Compound  Space group  Case  Method  Remark  Result  measured
ε-GaSe(0001)/hexagonal WSe₂(0001) junction  -  -  r2SCAN+rVV10 with dielectric-dependent hybrid r2SCAN band edges  this method missed its lab check  valence band offset of GaSe with respect to WSe₂ -0.54 eV; conduction band offset of GaSe with respect to WSe₂ 0.23 eV  -
YLiKCl₅  C2/c  -  r2SCAN+rVV10  -  Li quadrupolar coupling constant C_Q (absolute value) 0.032 MHz; highest pure quadrupole resonance frequency of lithium 0.017 MHz; EFG tensor eigenvalue V_zz for Y 3.39 ×10²¹ V/m²; asymmetry parameter η of the Y EFG tensor 0.35  -
h-boron nitride  -  Sb_B  r2SCAN+rVV10 with HSE06 band edges  -  zero-phonon line for hole capture in charge state -2 4.66 eV; average phonon energy for hole capture in charge state -2 76 meV; PL FWHM (300 K, hole capture, initial charge -2) 0.64 eV  -
MgZn4InAlO8  P21/c  (001) surface  r2SCAN  -  E_vac − E_VBM 5.98 eV  -
GaIr₄Sc₂Si₃  P4̄m2  -  r2SCAN  -  volume per atom 16.1 Å3/atom  -
Co₅Mo (101̄0)  P6̄2m  d_slab = 11.3 Å  r2SCAN  doubtful  E_vac − E_F 4.56 eV  -
MgSc2S4  Pnma  -  r2SCAN  -  b-axis electron effective mass 0.46 m_0; electron effective mass m_e* along the a direction 1.7 m_0; electron effective mass along the c axis 4.4 m_0  -
Cu₄AgDy  F4̄3m  (111) in-plane biaxial strain of +2%, no out-of-plane cell relaxation  PBEsol  doubtful: the reference from which the result counts may be unsound  energy difference ΔE with respect to the unstrained lattice -11.25 meV per atom  -
Cu₂RhBa  R3m  -  r2SCAN  -  R(450 nm) 51 %; R(550 nm) 53 %; R(633 nm) 50 %; R(650 nm) 49 %  -
LaNiRhSbAs  P4/nmm  -  r2SCAN  -  elastic tensor component C11 177 GPa; elastic tensor component C12 80.4 GPa; elastic tensor component C13 88.9 GPa; elastic tensor component C33 194 GPa; elastic tensor component C44 64.5 GPa; elastic tensor component C66 37.3 GPa  -
W₂Zr  P6₃/mmc  -  r2SCAN  -  heat of formation -0.11 eV/atom  -
Sr2Pt5Ga4  Fmmm  -  r2SCAN  -  Ga quadrupolar coupling constant C_Q (absolute value) 37.7 MHz; highest pure quadrupole resonance frequency of gallium 19.8 MHz  -
β-NaFeO2-type magnesium silicon nitride  -  -  r2SCAN  without LO-TO splitting  ω_max(Γ) 968 1/cm  highest zone-centre phonon = 1026 cm⁻¹ (wurtzite-derived orthorhombic, powder, Raman)
BaS3  P-421m  interstitial H, in the growth that favours it most  r2SCAN+rVV10 with HSE06 band edges  -  formation energy E_f of the defect with charge +1 for a Fermi level at the top of the valence band 0.68 eV; formation energy E_f of the defect with charge 0 for a Fermi level at the top of the valence band 1.55 eV; formation energy E_f of the defect with charge -1 for a Fermi level at the top of the valence band 2.63 eV  -
m-hafnia  -  -  PBEsol  -  heat of formation -3.56 eV/atom  formation enthalpy = -3.9547 eV/atom (monoclinic, 298 K)
NiHgMgF₆  P3̄1c  -  r2SCAN+U shifted to the HSE06 gap  -  ordinary index n_o at 589 nm (E ⊥ c) 1.59; refractive index n_c at 589 nm 1.58  -